Calculated properties

Task: estimate the r2SCAN meta-GGA result for Pd9SbSi2 (space group P4/mmm).
Answer: V/N 14.9 Å^3/atom

Q: What does r²SCAN + spin-orbit coupling give for conduction electrons in tetragonal strontium tin oxide?
A: The largest ratio of power factor to scattering time at room temperature is 2.3 ×10¹⁰ W/(m K² s), the largest ratio of power factor to scattering time at 600 K is 6.4 ×10¹⁰ W/(m K² s) and the largest ratio of power factor to scattering time at 900 K is 12 ×10¹⁰ W/(m K² s).

Task: estimate the r²SCAN+rVV10 result for cubic MgS(100) with a cubic LiZn(111) overlayer.
Answer: smallest cross-interface atomic separation 2.35 Å and interface dipole (ID) 0.01 eV

Task: estimate the r2SCAN meta-GGA result for Au6Mg2Pt (space group C2/m).
Answer: V/N 17.0 Å^3/atom

Task: estimate the DFT-LDA result for 1T-PtS2 (space group P-3m1) (+2.25% shear strain between [1-100] and [0001]) (remark: doubtful: it relaxed to a cell whose proportions differ from the given one's by over 8%).
Answer: computed E_gap 0.00 eV
Measurements on unstrained PtS2 (P-3m1) find a band gap of 0.95 eV.

Q: What does r²SCAN+rVV10 with HSE06 band edges give for Cl on S's site in LaPS4 (space group I41/acd) (site 32g at 0.1 0.11 0.0, in the growth that favours it most)?
A: The formation energy at the VBM for charge state +1 is -0.56 eV, the formation energy at the VBM for charge state 0 is 1.39 eV and the formation energy at the VBM for charge state -1 is 3.41 eV.

Q: What does r2SCAN meta-GGA give for Ge2Si7Sn5 (space group R3m) ((10-10) biaxial strain, ε = -0.8%)?
A: The unit-cell parameter c is 70.78 Å, the volumetric mass density is 4.407 g cm⁻³, the average nearest-neighbor distance is 2.467 Å, the min. Sn–1NN distance is 2.557 Å, the first-shell Sn bond distance (max.) is 2.807 Å and the strain component in the direction normal to (10-10) is 0.488 %.

Q: What does HSE06 hybrid DFT give for zircon-type scandium orthovanadate (at a pressure of 6 GPa)?
A: The volume strain εV is -3.335 %.

Q: What does SCAN give for TaV5C4 (space group P4/m)?
A: The average DOS within approximately ±0.2 eV of the Fermi level is 0.496 states/eV per atom.

Task: estimate the r²SCAN+rVV10 result for CdAl2I8 (space group C2/m).
Answer: average Bader volume of Cd 18.8 Å³, average Bader volume of Al 6.8 Å³ and average Bader volume of I 50.5 Å³

Q: What does PET-MAD-S 1.6 (machine-learned potential) give for Ag2CdSiSTe3 (space group P1) (P1 order with 50% unlike pairs)?
A: The V/N is 29.0 Å^3/atom.

Task: estimate the r²SCAN+rVV10 result for amorphous Sn65Ga23Al12 oxide (remark: a learned potential made the glass).
Answer: gravimetric density 5.980 g cm⁻³, tensile modulus 134.689 GPa, average coordination number of the cations 5.502, average bond length 2.011 Å and formation energy per atom (E_form) -1.933 eV per atom

Q: What does r2SCAN meta-GGA give for Al2TeO6 (space group P42/mnm)?
A: The minimum aluminum–oxygen bond distance d_min is 1.89 Å and the minimum tellurium–oxygen bond distance d_min is 1.92 Å.

Q: What does r2SCAN meta-GGA give for CuPdScZn (space group F-43m)?
A: The imaginary dielectric function ε2 (interband only) at 0.5 eV is 100, the imaginary dielectric function ε2 (interband only) at 0.75 eV is 50, the imaginary dielectric function ε2 (interband only) at 1 eV is 27, the imaginary dielectric function ε2 (interband only) at 1.25 eV is 12, the imaginary dielectric function ε2 (interband only) at 1.5 eV is 6.2 and the imaginary dielectric function ε2 (interband only) at 2 eV is 3.0.

Q: What does HSE06 hybrid DFT give for CGe3Si2 (space group I-4m2) (remark: doubtful)?
A: The computed E_gap is 0.21 eV.

Task: estimate the MACE-MPA-0+D3(BJ) (machine-learned potential) result for Al5Sb3As2 (space group C2).
Answer: isotropic shear modulus μ (Hill approximation) 28.37 GPa, Hill-averaged Young's modulus 74.67 GPa, νH 0.316, empirically estimated Vickers hardness 4.284 GPa, longitudinal wave speed cL in a polycrystal 5.048 km/s and transverse sound velocity vt of the polycrystalline aggregate 2.619 km/s

Task: estimate the DFT (PBEsol) result for the (10-10) face of Ba2Mg6Sn3 (space group P-62m) (film thickness 15.1 Å).
Answer: surface energy 0.59 J/m²

Task: estimate the r²SCAN+rVV10 result for trigonal SnSe2(0001) with a cubic CdTe(110) overlayer.
Answer: work of separation W_sep 0.189 J/m², smallest cross-interface atomic separation 3.54 Å and interface dipole (ID) -0.147 eV

Q: What does DFT (PBEsol) give for MgOSrTe (space group P6_3mc)?
A: The V/N is 24.2 Å^3/atom.

Task: estimate the MACE-MPA-0 (machine-learned potential) result for DyNiSi2 (space group Cmcm) (remark: not the ground state).
Answer: V/N 16.3 Å^3/atom

Q: What does r2SCAN meta-GGA give for chalcopyrite cadmium germanium diphosphide (space group I-42d) ((001) biaxial strain, ε = +1%)?
A: The V/N is 22.6 Å^3/atom.
When unstrained CdGeP2 (I-42d) is measured, the volume is 22.15 Å³/atom (diffraction).

Q: What does HSE06 hybrid DFT give for a Sr-for-Ag substitution in AgBiCa2S4 (space group Fmm2)?
A: The (+/0) defect level above the top of the valence band is 1.31 eV and the (+/0) defect level below the bottom of the conduction band is 0.00 eV.

Task: estimate the r²SCAN+rVV10 result for the (21-1) face of (C2H6)(CH4)(HCl)2(PBrF2) (space group P-1) (remark: perhaps lowered by a distortion).
Answer: surface energy 0.08 J/m²

Task: estimate the r2SCAN meta-GGA result for the (110) face of β-zinc diphosphate (space group C2/m) (top layer 2 O, then Zn).
Answer: offset of the empty surface band minimum below the bulk CBM 0.25 eV and mean in-plane tensile surface stress 2.2 N/m

Task: estimate the r2SCAN meta-GGA result for Sr2Pd2Ga (space group C2/c).
Answer: mean Bader effective charge QB of Sr 1.30 e, mean Bader effective charge QB of Pd -1.14 e and mean Bader effective charge QB of Ga -0.33 e

Q: What does DFT (PBEsol) give for ordered Y3Al0.5Ga0.5N (space group Fm-3m)?
A: The softest optical mode frequency at q = 0 (negative if unstable) is 46.47 cm-1.

Q: What does r2SCAN meta-GGA give for InLa2Pt (space group Cmcm)?
A: The average Bader volume of La is 24.8 Å³, the average Bader volume of Pt is 33.0 Å³ and the average Bader volume of In is 35.4 Å³.

Q: What does r2SCAN meta-GGA give for Ca5Zn4Ge (space group P4/mmm) (remark: metallic, and in good metals electrons carry most of the heat)?
A: The ratio of bulk modulus to shear modulus is 1.65, the compressional wave velocity is 4.38 km/s, the transverse sound velocity is 2.54 km/s, the vm is 2.82 km/s, the Debye temperature θD is 290 K and the κL,min is 0.63 W/mK.

Task: estimate the r2SCAN meta-GGA result for AsCsN2Zn4 (space group P4/mmm).
Answer: reflectance R at λ = 589 nm 29.82 %, real refractive index (589 nm) 3.373, k (589 nm) 0.320, real refractive index (193 nm) 1.391 and k (193 nm) 1.834

Q: What does r2SCAN meta-GGA give for MnPt5Se (space group P4/mmm)?
A: The formation energy per atom is -0.28 eV per atom.

Q: What does r2SCAN meta-GGA give for copper sulphate (CuSO4) (space group C2/c) (calculated at 300 K)?
A: The lattice contribution to the thermal conductivity along a within one grain of size 100 nm is 5.4 W/mK, the intragrain lattice thermal conductivity along b for a grain size of 100 nm is 1.8 W/mK and the lattice thermal conductivity along the c axis within a single 100 nm grain is 3.8 W/mK.

Task: estimate the r2SCAN meta-GGA result for Ag2Sn2Sr (space group I4/mmm).
Answer: highest phonon frequency ω_max 180 cm-1